- Mg14ZnBi (Amm2): r2SCAN K0 41 GPa
- MgZrRhIn (F-43m): r2SCAN K0 124 GPa
- Cs3Sb2Br9 (P-3m1): r2SCAN+rVV10 K0 16 GPa [observed: bulk modulus = 13.1 GPa (trigonal layered halide perovskite, powder, high-pressure synchrotron XRD)]
- Ag3SbTe3 (R-3): r2SCAN+rVV10 K0 40 GPa
- ordered NaGaTe0.5Se1.5 (C2): PBEsol K0 27 GPa
- potarite (PdHg) (P4/mmm): r2SCAN K0 130 GPa
- Ca5AgZn4 (P4/mmm): r2SCAN K0 37 GPa
- Zr2InSn (P4/mmm): PBEsol K0 106 GPa
- La6Zn5Sn (Cmmm): r2SCAN K0 49 GPa
- ScZrTi2As2 (I4mm): r2SCAN K0 127 GPa
- SrMgSbF (P4/nmm): r2SCAN K0 46 GPa
- LaMgZn (P-62m): r2SCAN K0 45 GPa
- BaAlGaTe4 (P-42m): HISS K0 24 GPa
- BaCo6As4 (I4/mmm): r2SCAN K0 121 GPa
- TaCo4Ga3 (I4/mmm): r2SCAN K0 199 GPa
- CaCd2 (Imma): r2SCAN K0 42 GPa
- La2Rh (Pnnm): PBEsol K0 43 GPa
- Na2CrCl4 (P21/c): r2SCAN+U K0 27 GPa
- Mg2PdGa3 (Pmm2): r2SCAN K0 68 GPa
- Mn2Ni3Ga (P6_3/mmc): r2SCAN K0 151 GPa
- C13H17BO3 (P-1): r2SCAN+rVV10 K0 8 GPa
- NiFeS4 (P2_1/c): r2SCAN K0 116 GPa
- Ca4Ru6O19 (I23): r2SCAN K0 106 GPa
- Co2NiGe6 (P-3m1): r2SCAN K0 134 GPa
- SrMnTa2N4 (Cmcm): r2SCAN K0 205 GPa
- Ag3ZnAl6 (P-3m1): SevenNet-l3i5 (machine-learned potential) (remark: doubtful: the cell is unstable against strain in DFT) K0 81 GPa
- Mn7Pd9 (I4/mmm): r2SCAN K0 146 GPa
- ordered Mg0.125Cd0.875Te (F-43m): r2SCAN+rVV10 K0 42 GPa
- Zr3Ni4Si4 (Immm): r2SCAN K0 181 GPa
- Tl2Zn(SeO4)2·6H2O (P21/c): r2SCAN K0 27 GPa
- KIn4 (I4/mmm): r2SCAN+rVV10 K0 35 GPa
- FeOsO4 (P-42_1m): r2SCAN+U K0 230 GPa